Computed values

Within r²SCAN+rVV10, P41212 MgAs4(103) on P-43m Cu3VS4(110) is found to have a work of separation (WoS) of 0.81 J m⁻², a shortest nearest-neighbour distance across the interface of 2.30 Å and a dipole potential step across the interface of 0.36 eV.
Within r²SCAN with HSE06 band edges, nitrogen substituting for oxygen in rhombohedral Sr₃ZnPdO₆ (R3̄c) (defect formation energy minimized over growth conditions) is found to have a defect formation energy of the +2 charge state for EF at the valence band edge of 2.37 eV, a defect formation energy of the +1 charge state for EF at the valence band edge of 3.08 eV, a defect formation energy of the 0 charge state for EF at the valence band edge of 4.20 eV and a defect formation energy of the -1 charge state for EF at the valence band edge of 6.35 eV.
Gallium substituting for magnesium in cubic MgTe (F4̄3m) (substituted fraction x = 1/16) was studied in evGW@r²SCAN, where its theoretical maximum gap around the Fermi energy equals 2.023 eV and its theoretical E_gap (HOMO-LUMO) equals 1.095 eV. In experiments on undoped MgTe (F-43m), the band gap is 3.5 eV (quoted in the Experimental column of Table 1).
monoclinic CdHgSTe (Cm) was studied in HSE12, where its theoretical direct band gap equals 0.911 eV and its hole effective mass (harmonic mean over directions) equals 0.197 m₀.
Within DFT-r2SCAN, tetragonal NbCo₅Ga₄ (P4/mmm) is found to have a maximum sphere-projected spin moment of 1.36 μB.
Within DFT-r2SCAN, Er3Pt2Ga9 (Immm) is found to have an ε2 at 3 eV excluding the intraband (Drude) term of 18 and an ε2 at 5 eV excluding the intraband (Drude) term of 9.2.
Within r²SCAN+rVV10, Ba3Mg2Sb4 (C2/m) is found to have an ε′(633 nm) of 15 and an imaginary part of the dielectric constant at a wavelength of 633 nm of 4.7.
Within r²SCAN + SOC, tetragonal SrNiRuAs₂ (I4̄m2) is found to have a MAE density of -0.22 MJ/m³ and a spin contribution to the magnetization of 0.06 T.
Within r²SCAN+rVV10, monoclinic K₂PaU₂Se₆ (C2/m) is found to have a me* (DOS) of 0.91 m₀, an effective density of states in the conduction band at 300 K of 2.2e+19 cm^-3, an energy difference from the first conduction band to the next with the same spin of 0.11 eV, an E_CBM(opposite spin) − E_CBM of 0.47 eV, a hole mass of 5.4 m₀ and an effective hole mass for density of states calculations of 11 m₀.
Ce2AuP2O (P-1) was studied in DFT-r2SCAN, where its occupation n_5d per Ce atom equals 1.7, its band center ε_5d − E_VBM of occupied Ce states equals -3.91 eV, its occupation n_4f per Ce atom equals 1.2, its band center ε_4f − E_VBM of occupied Ce states equals -0.41 eV, its occupation n_5d per Au atom equals 9.5 and its band center ε_5d − E_VBM of occupied Au states equals -5.56 eV.
Within r²SCAN + SOC, triclinic C₃₀H₃₆Cl₄Mn₂N₆ (P1̄) is found to have a MAE density of 0.038 MJ/m³, a magnetocrystalline anisotropy energy of 0.094 meV per magnetic atom and a spin contribution to the magnetization of 0.15 T.
trigonal NaBaPO₄ (P3m1) was studied in DFT-r2SCAN, where its energy separation ΔE to the next valence band equals 0.23 eV.
Within r²SCAN+U+rVV10, CsRbFeCl4 (P-1) is found to have a me* (DOS) of 24 m₀, an effective density of states in the conduction band at 300 K of 3e+21 cm^-3, an energy difference from the first conduction band to the next with the same spin of 0.00 eV, a hole mass of 28 m₀, an effective hole mass for density of states calculations of 11 m₀ and an effective density of states for holes at T = 300 K of 8.9e+20 cm^-3.
Within r²SCAN with HSE06 band edges, lithium substituting for magnesium in orthorhombic MgSeO₄ (Cmcm) (remark: further charges may be stable) is found to have a FWHM at 300 K of the luminescence from electron capture by a centre of charge 0 of 0.78 eV.
Within DFT-r2SCAN, Li2Nd2Ge3 (Cmcm) is found to have a N_5d(EF) of Nd in states/(eV·Nd atom) of 0.31, a N_4s(EF) of Ge in states/(eV·Ge atom) of 0.008 and a N_4p(EF) of Ge in states/(eV·Ge atom) of 0.15.
monoclinic ThCN (C2/m) was studied in DFT-r2SCAN, where its average QTAIM atomic volume of Th equals 19.6 Å^3, its average QTAIM atomic volume of C equals 16.0 Å^3 and its average QTAIM atomic volume of N equals 15.2 Å^3.